Within DFT-HSE06, Ba2AgTeO6 [Fm-3m] is found to have a computed band gap of 0.0 eV.
NaSb₃F₁₀ [P6₃, hexagonal] was studied in DFT-r2SCAN, where its strongest Raman line equals 451 cm-1, its strongest Raman line percent of area equals 16, its strongest Raman line efficiency equals 53 ×10⁻⁹ per cm per sr, its total Raman efficiency equals 330 ×10⁻⁹ per cm per sr and its mean electronic permittivity equals 2.53.
Sc6IrO12 [R-3] was studied in DFT-r2SCAN, where its mean phonon frequency (Sc) equals 271 cm-1, its mean phonon frequency (Ir) equals 204 cm-1 and its mean phonon frequency (O) equals 440 cm-1.
Within r2SCAN+rVV10, LiTlPuSe₃ [Cmcm, orthorhombic] is found to have an energy of formation of -1.3 eV per atom.
C₂₀H₂₈CuNa₂O₂₆ [C2/m, monoclinic] was studied in r2SCAN+rVV10, where its energy above hull equals 95 meV/atom, its cohesive energy equals 4.79 eV/atom and its density equals 1.86 g/cm³.
Ni₂Zn₂Ga [C2/m, monoclinic] was studied in DFT-r2SCAN, where its interband ε2 (3 eV) equals 14 and its interband ε2 (5 eV) equals 11.
Fe incorporated on the Y sublattice in pyrochlore Y₂Ge₂O₇ was studied in r2SCAN with HSE06 band edges, where its unpaired electrons (charge +1) equals 4, its unpaired electrons (charge 0) equals 5 and its unpaired electrons (charge -1) equals 4.
Y₆RhP₂Se₃ [C2/m, monoclinic] was studied in DFT-r2SCAN, where its mean interband ε2 from 800 to 2500 nm equals 16.
Within DFT-r2SCAN, PdSeO₄ [C2/c, monoclinic] is found to have an energy above hull of 77 meV/atom, a cohesive energy of 3.55 eV/atom and a density of 4.49 g/cm³.
Within SevenNet-l3i5 (machine-learned potential), Sc₂Ni₂Zn [Immm, orthorhombic] is found to have a shear modulus (Hill average) of 30.62 GPa, a Young's modulus (Hill average) of 84.53 GPa, a Poisson's ratio (Hill average) of 0.380, a longitudinal speed of sound in a polycrystal of 5.307 km/s, a transverse speed of sound in a polycrystal of 2.332 km/s and an elastic Debye temperature of 310.5 K.
Mo₂RuPd [I4/mmm, tetragonal] was studied in DFT-r2SCAN, where its quadrupole coupling size (Ru) equals 1.05 MHz, its highest NQR line (Ru) equals 0.315 MHz, its field gradient Vzz (Pd) equals 1.41 ×10²¹ V/m², its field gradient's asymmetry (Pd) equals 0.00, its quadrupole coupling size (Pd) equals 22.4 MHz and its highest NQR line (Pd) equals 6.73 MHz.
Ca4Nb4Sn3Ge [Amm2] was studied in DFT-HSE06 (remark: doubtful: it includes the strain energy of another functional's geometry), where its energy of formation equals -0.4 eV per atom.
Within DFT-r2SCAN, SrAsH [R3m, rhombohedral] (-0.75% equibiaxial strain in (0001)) is found to have a hole mass (harmonic mean over directions) of 0.290 m_e, a median energy of the optical transitions of 4.612 eV, an energy relative to the unstrained cell of 0.667 meV/atom and a mean in-plane stress, positive in tension of -0.580 GPa.
Sr₃Al₂Si₂ [Immm, orthorhombic] was studied in r2SCAN + spin-orbit coupling (remark: The undoped crystal's own electrons and holes change the coefficient by 10 μV/K or more up to 10²¹ per cm³ at 300 K, up to 10²¹ at 600 K and up to 10²¹ at 900 K, and the second set's often at heavier doping and lower temperature too. Those values, of which some even have their sign reversed, hang on the overlap, and on giving electrons and holes the same relaxation time. r2SCAN can close a real gap. HSE06 gives these bands no gap), where its undoped conductivity over relaxation time (300 K) equals 110 ×10¹⁸ per Ω m s, its undoped conductivity over relaxation time (600 K) equals 110 ×10¹⁸ per Ω m s and its undoped conductivity over relaxation time (900 K) equals 110 ×10¹⁸ per Ω m s.
Within N12, GeSe [F-43m] (at 2 GPa) (remark: doubtful: it includes the strain energy of another functional's geometry) is found to have an enthalpy relative to the rocksalt structure of 332.6 meV/atom.
Within DFT-HSE06, amorphous Si36Ta29Al27Ti8 oxide (remark: a learned potential made the glass) is found to have a computed gap with tail states of 4.616 eV.
BaCaVF₆ [P-31c, trigonal] was studied in r2SCAN+U, where its mean Bader charge (Ba) equals 1.76 e, its mean Bader charge (Ca) equals 1.67 e, its mean Bader charge (V) equals 1.61 e and its mean Bader charge (F) equals -0.84 e.
Within r2SCAN+rVV10, Fm-3m InTe(111) on R-3m Bi2Te3(0001) is found to have a shortest distance across of 3.26 Å.
A neutral Al-on-As antisite defect (site 7 of 7) in In₄GaAl₂As₇ [P1, triclinic] (periodic cell with 28 atoms) was studied in DFT-PBEsol, where its mean outward shift of the defect site's first shell of neighbours equals 0.045 Å and its largest shift of a host atom equals 0.138 Å.
CrFeIr₂ [Pmmm, orthorhombic] was studied in DFT-r2SCAN, where its resistivity times mean free path along worst axis equals 13.8 ×10⁻¹⁶ Ω m².
a film of TaS₂(0001) (P6₃/mmc) on Sr₃SiO₅(101) (P4/ncc) was studied in r2SCAN+rVV10 (remark: this method failed a lab check: work of separation), where its work of separation equals 0.905 J/m².
Within r2SCAN+rVV10, P4/mmm MnPd(101) on P-1 Mg2V2O7(001) is found to have a shortest distance across of 1.95 Å and an interface dipole of 0.24 eV.
TaCo2 [Fd-3m] was studied in PET-OMat-S (machine-learned potential), where its volume equals 13 Å³ per atom. When it is measured, the volume is 12.59 Å³/atom (diffraction).
Ca₄Sb₂Te [I-42d, tetragonal] was studied in DFT-HSE06, where its electronic permittivity equals 8.54, its refractive index equals 2.92, its birefringence equals 0.022, its reflectance below the gap equals 0.240 and its electronic polarisability equals 35.9 Å³ per formula unit.
YPd₄In₂Al [R-3m, rhombohedral] was studied in DFT-r2SCAN, where its permittivity at 633 nm (ε1) equals -8.1 and its permittivity at 633 nm (ε2) equals 8.3.
pyrochlore Sn₂Ta₂O₇ was studied in rev-vdW-DF2, where its volume equals 14 Å³ per atom. In experiments on it, the volume is 13.04 Å³/atom (diffraction).
Within r2SCAN+U, Ca3Mo2O7 [Cc] is found to have a mean linear thermal expansion at 300 K of 7.6 ppm/K, a mean linear thermal expansion from 300 to 1000 K of 8.9 ppm/K, a fully quasi harmonic thermal expansion at 300 K of 7.8 ppm/K, a mean Gruneisen parameter at 300 K of 1.33, a thermal pressure at 300 K of 3.4 MPa/K and a zero point swelling of 0.70 % of volume.
NaMg₆NiO₈ [I4/mmm, tetragonal] (double counting: following, bands: r2scan, kelvin: 600) was studied in r2SCAN+DMFT at 600 K, where its magnetic ions' share of the states at the poorer edge of the gap by DMFT, taken as 0 if there is no gap or a wide band sets it equals 50 %.
Within r2SCAN+rVV10, GeSeS [P-4, tetragonal] is found to have a density of 4.05 g/cm³, an energy above competing phases of 3 meV/atom and a cohesive energy of 3.63 eV/atom. Experimentally, GeSeS (α) has a density of 4 g/cm³.
Ta₈Al₇ [P4₂/mnm, tetragonal] was studied in DFT-r2SCAN, where its energy of formation equals -0.2 eV per atom.
Within DFT-r2SCAN, YTe2 [C2/m] is found to have a volume of 35 Å³ per atom.
Within r2SCAN with HSE06 band edges, N on O's site in MgHgO2 [R-3m] is found to have a unpaired electrons (charge +1) of 2, a unpaired electrons (charge 0) of 1 and a unpaired electrons (charge -1) of 0.00.